DFT results

barium dititanate (space group C2, monoclinic) was studied in r2SCAN, where its orientation-averaged linear expansion coefficient α(300 K) equals 10.2 ×10⁻⁶ K⁻¹, its mean linear CTE at 300 K (full QHA) equals 11.0 ×10⁻⁶ K⁻¹, its thermodynamic Gruneisen parameter (300 K) equals 1.54, its thermal pressure coefficient at 300 K equals 3.9 MPa/K, its zero-point volume expansion equals 0.67 % of volume and its mean atomic volume V_at (T = 300 K) equals 12.93 Å³/atom. Measurements on BaTi2O5 (C2) find a volume of 12.70 Å³/atom (293 K, diffraction).